TaCoCuAl (space group F-43m, #216)
functional: GGA-PBEsol
bulk modulus: 204 GPa

Sc2OsNi (space group P4/mmm, #123)
functional: HSEsol
bulk modulus: 148 GPa

alpha-lithium hexahydroaluminate
functional: r²SCAN
bulk modulus: 37 GPa
measured: bulk modulus = 32 GPa (powder, synchrotron X-ray diffraction in a diamond anvil cell)

Hf3TaC2N2 (space group Cmmm)
functional: GGA-PBEsol
bulk modulus: 287 GPa

Rb4Ag3Cl10 (space group I4/mmm, #139)
functional: r²SCAN+rVV10
bulk modulus: 33 GPa

BaCoTe2O8 (space group C2/m)
functional: r²SCAN+U
bulk modulus: 39 GPa

CsTe (space group Pbam, #55)
functional: GGA-PBEsol
bulk modulus: 14 GPa

TiCu4Cd (space group F-43m, #216)
functional: HSE06
bulk modulus: 125 GPa

Ag2Au6BiSb (space group C2, #5)
functional: PET-OMAD-S (machine-learned potential)
bulk modulus: 115 GPa

MoAl3 (space group C2/m, #12)
functional: r²SCAN
bulk modulus: 147 GPa

YSb3Se6 (space group P21/m)
functional: r²SCAN+rVV10
bulk modulus: 32 GPa

ZrNi2ZnAl4 (space group I4/mmm)
functional: r²SCAN
bulk modulus: 130 GPa

B2 CuZn
functional: OFR2
bulk modulus: 141 GPa
measured: bulk modulus = 116.1 GPa (298 K, adiabatic, from single-crystal elastic constants, ultrasonic)

Ti4Al2CN (space group P-3m1)
functional: r²SCAN
bulk modulus: 155 GPa
measured: Ti2AlC0.5N0.5 (alloy, P63/mmc): bulk modulus = 152 GPa (300 K, resonant ultrasound spectroscopy)

Mn6CN2 (space group P-31m, #162)
functional: r²SCAN
bulk modulus: 93 GPa

Hf5Fe4Al (space group P4/mmm, #123)
functional: PET-OMat-S (machine-learned potential)
bulk modulus: 143 GPa

Ti3CAs (space group Cmcm)
functional: r²SCAN
bulk modulus: 173 GPa

V2FePt3 (space group Cmmm, #65)
functional: r²SCAN
bulk modulus: 213 GPa

Ca6Mg2N (space group Fm-3m, #225)
functional: PET-OMAD-S (machine-learned potential)
bulk modulus: 25 GPa

ZnTe (space group F-43m)
functional: r²SCAN+rVV10
bulk modulus: 52 GPa
measured: bulk modulus = 51 GPa (zincblende)

Cs2AgVSe4 (space group Fddd, #70)
functional: r²SCAN+rVV10
bulk modulus: 18 GPa

Ti4Ta3VMn2 (space group Amm2, #38)
functional: GGA-PBEsol
bulk modulus: 173 GPa

CuGe2BP4 (space group I-4, #82)
functional: r²SCAN+rVV10
bulk modulus: 111 GPa

SrZrP2 (space group R-3m)
functional: r²SCAN
bulk modulus: 81 GPa